compound, space group, system, expt., functional, volume [Å³/atom]
ZrN, "P63/mmc, #194", spin-paired calculation, ZrN (Fm-3m): volume = 11.99 Å³/atom (diffraction), DFT-r2SCAN, 12.3
CaCrMnC2, "I-4m2, #119", -, -, DFT-r2SCAN, 13.0